Calculated properties

- Li2SrSnTe2Se2 (Fmm2): MACE-MPA-0 (machine-learned potential) polycrystalline transverse sound velocity 1.617 km s⁻¹, ΘD (elastic) 174.9 K
- Ba2CdPuS5 (barium cadmium plutonium sulfide) (Cmc2_1, No. 36): r²SCAN+rVV10 b-axis hole effective mass 1.9 m0, effective hole mass parallel to a 4.9 m0, mh* (∥ c) 7.9 m0
- tetragonal Cu2ZnGeSe4(001) grown on cubic GaAs(100): r²SCAN+rVV10 work of separation per unit area 1.31 J/m2, shortest film–substrate distance 2.33 Å, interface dipole potential step ΔV -0.461 eV
- Ag3Au8Zn2 intermetallic (Cmmm, No. 65): r2SCAN Au–Zn nearest-neighbor distance 2.62 Å, Ag–Au nearest-neighbor distance 2.84 Å
- ordered TiGe0.5Si1.5 (P4/mmm, No. 123): optB88-vdW (remark: doubtful: it includes the strain energy of another functional's geometry) E_f -0.21 eV per atom
- MnAlBr6 (manganese aluminum bromide) (C2/m, No. 12): r²SCAN+U+rVV10 Al–Br nearest-neighbor distance 2.44 Å, Mn–Br nearest-neighbor distance 2.49 Å
- Cs3Au2Br11 (cesium gold bromide) (P2_1/c, No. 14), (001) facet, terminated by Br over Br and AuBr: r²SCAN+rVV10 mean in-plane tensile surface stress 0.2 N/m
- Y2GaGe (yttrium gallium germanide) (Amm2, No. 38): r2SCAN resistivity ρ at 300 K 37.8 uOhm cm
- Gd3Ni5Al19 intermetallic (Cmcm, No. 63): r2SCAN largest local spin moment inside an integration sphere 7.15 μB
- Mg18Al11 (Cm): r2SCAN maximum ρλ over the transport axes 19.6 ×10⁻¹⁶ Ω m²
- ScTiMn4 intermetallic (F-43m, No. 216), -2% biaxial strain in the (111) plane: PBEsol+DMFT largest persistent d-electron local moment in the paramagnet 0.697 μB, instantaneous d-shell moment (maximum over sites) 2.129 μB, effective mass enhancement 1.591
- C40 CrSi2 (P6_222, No. 180), Hf atom occupying a Cr lattice site (HfCr), 1 in 9: SevenNet-0 (machine-learned potential) substitutional energy 0.05 eV
- orthorhombic OsB2: r2SCAN real part of the dielectric function at 633 nm 9.9, imaginary permittivity ε″ at 633 nm 26
- YPS4 (I4_1/acd, No. 142), interstitial H (H_i), in the growth that favours it most: r²SCAN with HSE06 band edges energy of defect formation with the Fermi level at the gap centre 1.26 eV
- CaPuCl6 (calcium plutonium chloride) (R-3, No. 148): r²SCAN+U EFG tensor eigenvalue Vzz for Ca -0.185 ×10²¹ V/m², Ca quadrupolar asymmetry parameter ηQ 0.00, size of the Ca NMR quadrupolar coupling CQ 0.183 MHz, max. NQR freq. (Ca) 0.039 MHz, EFG tensor eigenvalue Vzz for Cl 6.89 ×10²¹ V/m², Cl quadrupolar asymmetry parameter ηQ 0.28
- C12H8Ag2FeN8 (C2/c): r²SCAN+rVV10 shifted to the HSE06 gap RI at 589 nm (close to the ab-plane normal) 1.91, n (E ∥ b, λ = 589 nm) 2.03, refractive index for 589 nm light polarised at an angle of 8° to the a-axis 2.06
- Ba2TmPaS6 (P21/c): r²SCAN+rVV10 shifted to the HSE06 gap refractive index n for 589 nm light polarised at 15° to the c axis 2.52, refractive index for 589 nm light polarised at an angle of 50° to the a-axis 2.53, n (E ∥ b, λ = 589 nm) 2.53
- ordered Mg0.4Cd0.6Se (I-4m2, No. 119): HSE06 cell parameter a 4.298 Å, unit cell dimension c 30.22 Å, density 4.645 g/cm³, mean distance to the closest neighbouring atom 2.612 Å
- Cu2STe (P-4m2): PBEsol volume per atom 20.1 A^3/atom
- SrIrP (strontium iridium phosphide) (P2_13, No. 198): r2SCAN unscreened plasma energy ħω_pl 2.6 eV, Fermi-surface rms of the electron group velocity 0.51 ×10⁶ m/s, electronic density of states N(EF) for both spin directions 0.21 per eV per atom, λep 0.25, λtr 0.24, median phonon energy weighted by α_tr²F(ω)/ω 16 meV
- Sn3Bi intermetallic (Immm, No. 71): r²SCAN+rVV10 400–700 nm absorption cross section per volume of a sphere in water in the small-particle limit 5.0 μm²/μm³, 700–1350 nm absorption cross section per volume of a sphere in water in the small-particle limit 1.3 μm²/μm³
- Au3Sb2 (gold antimonide) (R-3m, No. 166), (11-20) facet, 5.9 Å film: vdW-DF3-opt1 density of states N(E) averaged over approximately EF ± 0.2 eV 0.500 states/eV per atom
- K3TlPa2Se6 (C2/m): r²SCAN+rVV10 volume per atom 31.2 A^3/atom
- LaZr2Si4 (lanthanum zirconium silicide) (Immm, No. 71): r2SCAN size of the Zr NMR quadrupolar coupling CQ 18.3 MHz, max. NQR freq. (Zr) 5.18 MHz
- Ga5NP2As2 (R3m), on the lattice of Al5NP2As2: r2SCAN mean distance to the closest neighbouring atom 2.256 Å, mean first-shell distance at the Ga site 2.314 Å
- Sr2MgSb2 (Cmc21): r²SCAN+rVV10 and r²SCAN electron Fröhlich coupling constant 0.785, e⁻ polaron binding energy 16 meV, polaron mass for electrons 0.36 m0, Fröhlich α (holes) 0.976, binding energy E_pol of a hole polaron 21 meV, effective mass of the hole polaron 0.64 m0
- ordered Ga0.5Al0.5P (R3m, No. 160), on the lattice of GaAlAs2: r2SCAN directionally averaged hole effective mass (harmonic mean) 0.250 m0
- Mn2TiSi (P4/mmm): r2SCAN maximum ρλ over the transport axes 14.3 ×10⁻¹⁶ Ω m², transport spin polarization Pt 11 %
- NiCa2AsN (P4/mmm, No. 123): r2SCAN volume per atom 18.2 A^3/atom
- Fr2AgCl5 (francium silver chloride) (P4/mmm, No. 123): PBEsol lowest optical-branch frequency at the BZ center (negative for an imaginary mode) 37.47 cm⁻¹
- SnSe (tin selenide) (P6_3mc, No. 186): RPA@r²SCAN (remark: doubtful: it includes the strain energy of another functional's geometry) E_f -0.23 eV per atom; vs lab value: SnSe (Pnma): formation enthalpy -83.27 kJ/mol (298 K, Knudsen effusion mass spectrometry)
- Cs2Al2As2O7 (Imm2): r2SCAN largest longitudinal piezoelectric stress constant 0.38 C m⁻², maximum longitudinal piezoelectric strain coefficient 14.9 pC/N, maximum shear piezoelectric coefficient d 21.8 pC/N, magnitude of dh 0.5 pC/N, largest longitudinal piezoelectric voltage constant 218 mV m/N, highest electromechanical coupling constant K² (thickness mode) 3.4 %